First-principles data

compound  symmetry  case  method  remark  result  measured
BaBiAlO4  P21/m  -  DFT-r2SCAN  -  r²SCAN bandgap excluding SOC 3.37 eV  -
Mg2Rh3In  P4/mmm  -  DFT-r2SCAN  metallic, and in good metals electrons carry most of the heat  electronic thermal conductivity from the Wiedemann–Franz law at 300 K 160 W/(m·K); K/μ 1.91; speed of longitudinal sound waves 5.31 km/s; transverse elastic wave velocity vt 2.95 km/s; Debye sound velocity vD 3.28 km/s; Debye temp. 393 K; minimum lattice thermal conductivity κ_min 1.0 W/(m·K)  -
CuRuF₆  P-1  -  DFT-r2SCAN  -  300 K effective density of valence-band states NV 2.5e+20 per cm³; valence-band separation Ev1 − Ev2 within the VBM spin channel 0.47 eV; energy distance to the opposite-spin VBM 0.77 eV  -
Bi2Sb2S3  R-3m  -  r2SCAN+rVV10  -  one-dimensional r.m.s. amplitude of vibration of bismuth atoms at 298 K 0.112 Å; one-dimensional r.m.s. amplitude of vibration of antimony atoms at 298 K 0.124 Å; one-dimensional r.m.s. amplitude of vibration of sulfur atoms at 298 K 0.115 Å  -
Cs₂ThCl₄F₂  C2/m  -  r2SCAN+rVV10  -  E_f -2.99 eV/atom  -
La₃Tl  Pm-3m  -  DFT-r2SCAN  -  site-resolved magnetic moment (La) 0.23 μB; site-resolved magnetic moment (Tl) -0.03 μB  -
La₂Co₃PtAs₄  P-4m2  -  DFT-r2SCAN  -  compression modulus 128 GPa  -
NiSnP  P21/c  -  DFT-r2SCAN  -  average net Bader charge per Ni atom -0.17 e; average net Bader charge per Sn atom 0.66 e; average net Bader charge per P atom -0.49 e  -
Sc4RhPd2In  R-3m  neutral Pd-on-In antisite, 32-atom cell  HSE12s  -  density of electronic states g(E) within roughly 0.4 eV on either side of the Fermi level 0.468 states/eV per atom  -
BaYAgTe₃  Cmcm  -  r2SCAN+SOC  -  cell volume per atom 32.8 Å^3/atom  volume 31.42 Å³/atom (diffraction)
Tl3Bi3PaTe8  R-3m  -  r2SCAN+rVV10  -  magnitude of the Pa spin magnetic moment with spin-orbit coupling 0.76 μB  -
Hf3Si4C7  R3m  -  SevenNet-0 (machine-learned potential)  -  cell volume per atom 12.6 Å^3/atom  -
ordered Mg₀.₈Cd₀.₂S  R3m  -  DFT-PBEsol  -  electron effective mass m* 0.24 m_0  -
Mn₂Pd₇Au₂  Imm2  -  DFT-r2SCAN  -  E_f -0.22 eV/atom  -
C₂₈H₂₂Cl₂CuN₆O₂S₂  P-1  -  r2SCAN+rVV10  -  electric field gradient Vzz at Cl 13.9 ×10²¹ V/m²; asymmetry parameter η of the Cl EFG tensor 0.20; magnitude of the Cl quadrupole coupling constant 27.4 MHz; highest zero-field quadrupole resonance frequency of the Cl nuclei 13.8 MHz  -
CaPdAgIn  F-43m  -  DFT-r2SCAN  -  g(EF) 0.40 per eV per atom  -